Simulation summary

When Au (Fm-3m) at ambient pressure is measured, the electron–phonon coupling constant is 0.13 (femtosecond pump-probe reflectivity). gold in Fm-3m (P = 4 GPa) was studied in DFT (PBEsol), where its electron-phonon coupling strength λ equals 0.150 and its electron mean free path at 300 K equals 40.18 nm.
Experimentally, InN (P63mc) has a volume of 15.39 Å³/atom (diffraction). InN in F-43m was studied in PET-OMAD-S (machine-learned potential), where its volume per atom equals 15.5 Å^3/atom.